YBi<sub>2</sub>O<sub>4</sub>I (space group P4/mmm) was studied in DFT (r2SCAN), where its stiffness matrix element C<sub>11</sub> equals 167 GPa, its stiffness matrix element C<sub>12</sub> equals 82.7 GPa, its stiffness matrix element C<sub>13</sub> equals 33.2 GPa, its stiffness matrix element C<sub>33</sub> equals 84.4 GPa, its stiffness matrix element C<sub>44</sub> equals 27.7 GPa and its stiffness matrix element C<sub>66</sub> equals 82.0 GPa.
Sr<sub>2</sub>BiGaTe<sub>5</sub> (space group Cmc2<sub>1</sub>) was studied in r²SCAN+rVV10, where its stiffness matrix element C<sub>11</sub> equals 75.1 GPa, its stiffness matrix element C<sub>12</sub> equals 19.6 GPa, its stiffness matrix element C<sub>13</sub> equals 29.3 GPa, its stiffness matrix element C<sub>22</sub> equals 49.1 GPa, its stiffness matrix element C<sub>23</sub> equals 29.1 GPa and its stiffness matrix element C<sub>33</sub> equals 48.2 GPa.
Within DFT (r2SCAN), dicalcium magnesium disilicate (space group P-42<sub>1</sub>m) is found to have a stiffness matrix element C<sub>11</sub> of 158 GPa, a stiffness matrix element C<sub>12</sub> of 88.8 GPa, a stiffness matrix element C<sub>13</sub> of 54.3 GPa, a stiffness matrix element C<sub>33</sub> of 164 GPa, a stiffness matrix element C<sub>44</sub> of 28.5 GPa and a stiffness matrix element C<sub>66</sub> of 63.5 GPa. In the lab, it shows a C11 of 175 GPa (295 K, piezoelectric resonance), a C13 of 66 GPa (295 K, piezoelectric resonance), a C33 of 151 GPa (295 K, piezoelectric resonance), a C44 of 30 GPa (295 K, piezoelectric resonance) and a C66 of 54 GPa (295 K, piezoelectric resonance).
FeNi3B2 (space group Fmm2) was studied in DFT (r2SCAN), where its stiffness matrix element C<sub>11</sub> equals 372 GPa, its stiffness matrix element C<sub>12</sub> equals 188 GPa, its stiffness matrix element C<sub>13</sub> equals 196 GPa, its stiffness matrix element C<sub>22</sub> equals 388 GPa, its stiffness matrix element C<sub>23</sub> equals 159 GPa and its stiffness matrix element C<sub>33</sub> equals 479 GPa.